First-principles data

compound, symmetry, case, functional, remark, result, experiment
Li5VO2F4, P-3m1, -, r²SCAN+U, the magnetic order is undecided, net magnetic moment μ 0.00 μ_B/atom, -
Cu3Au-type PdCu3, -, "(001) biaxial strain, ε_∥ = +1.6%, ε_⊥ = 0", DFT (PBEsol), -, frequency of the lowest Γ-point optical mode (negative values denote imaginary frequencies) 141.2 cm⁻¹; phonon-induced electrical resistivity parallel to the basal plane at room temperature 3.046 micro-ohm cm; phonon-limited resistivity along the c axis at room temperature 2.961 micro-ohm cm; electron-phonon coupling parameter 0.126; 300 K electron mean free path 30.20 nm, -
zinc-blende cadmium telluride, No. 216, (001) in-plane biaxial strain of +3%, DFT-LDA, without LO-TO splitting, maximum zone-center phonon frequency (no LO-TO splitting) 145 cm⁻¹, unstrained CdTe (F-43m): highest zone-centre phonon = 141 cm⁻¹ (Raman scattering)
PaON, F-43m, -, r²SCAN+rVV10, -, G-modulus 111 GPa; Young modulus 291 GPa, -
CaMn2O4, No. 88, -, r²SCAN+U+rVV10, -, formation energy -2.41 eV per atom, -
Ca5Sb2O2, No. 139, -, HSE06 hybrid DFT, -, formation energy -1.90 eV per atom, -
Na4OI2, I4/mmm, -, DFT (PBE), -, ρ 3.36 g/cm3; energy relative to competing phases -14 meV/atom; cohesive energy 2.72 eV per atom, -
Tl2CdSnS4, No. 121, -, HSE06 hybrid DFT, -, calculated smallest direct gap 1.44 eV, -
barium yttrium ruthenate, No. 225, -, SevenNet-0 (machine-learned potential), -, atomic volume 15.1 Å³/atom, volume = 14.50 Å³/atom (diffraction)
sodium tetrachlorocobaltate, No. 62, -, a test of r²SCAN+U's magnetic order (no splitting calculated), -, HSE06 mean altermagnetic band splitting 0.000 eV, -
AlB2-type TaB2, P6/mmm, "-3% biaxial strain in the (11-20) plane, other dimensions held", r2SCAN meta-GGA, -, frequency of the lowest Γ-point optical mode (negative values denote imaginary frequencies) 431.8 cm⁻¹; electron-phonon coupling parameter 0.839; 300 K electron mean free path 8.021 nm, -
HfSiC2, No. 160, -, r2SCAN meta-GGA, doubtful: it includes the strain energy of another functional's geometry, formation energy -0.13 eV per atom, -
rock-salt magnesium selenide, -, -, DFT-LDA, -, CBM effective mass 0.28 m_e, -
Sc3Ru2Ag3, P4/mmm, -, r2SCAN meta-GGA, -, atomic volume 17.4 Å³/atom, -
MgAl2SiAs4, No. 82, -, r2SCAN meta-GGA, -, ρ 3.64 g/cm3; energy relative to competing phases 34 meV/atom; cohesive energy 3.62 eV per atom, -
B1 strontia, -, (111) in-plane biaxial strain of +1%, HSE06@PBE, -, calculated bandgap energy 5.00 eV, "unstrained SrO (rocksalt, Fm-3m): band gap = 6.1 eV (powder, O K-edge XES and XAS)"
vanadium, No. 229, (001) in-plane biaxial strain of -1%, DFT (PBE), -, atomic volume 13.4 Å³/atom, unstrained V (Im-3m): volume = 13.85 Å³/atom (diffraction)
K2Ca3Si3O10, No. 2, -, r2SCAN meta-GGA, -, calculated bandgap energy 4.83 eV, -
NaSb(BF4)F3, No. 1, -, DFT (PBE), -, calculated bandgap energy 5.62 eV, -
WSeBr4, Cc, -, HSE06 with spin-orbit coupling, -, HSE06 single-axis weight of the spin polarisation at the bottom of the conduction band 100 %; HSE06 spin-splitting energy ΔE at the CBM 92 meV; HSE06 band-gap energy (SOC included) 1.76 eV; single-axis spin fraction at the valence band edge in HSE06 88 %; HSE06 spin splitting at the valence band maximum 43 meV; linear-in-k spin-splitting parameter of the conduction band edge from HSE06 0.42 eV Å, -
TlMnZrF7, Cmcm, -, r²SCAN+U, the magnetic order is undecided, net magnetic moment μ 0.00 μ_B/atom, -
HgS, P3121, -, DFT (PBEsol), -, atomic volume 20.6 Å³/atom, volume = 23.55 Å³/atom (diffraction)
Cs2NiSb2, No. 87, -, r2SCAN meta-GGA, -, formation energy -0.36 eV per atom, -
HfZr2CN2, No. 156, -, DFT (PBEsol), without LO-TO splitting, maximum zone-center phonon frequency (no LO-TO splitting) 608 cm⁻¹, -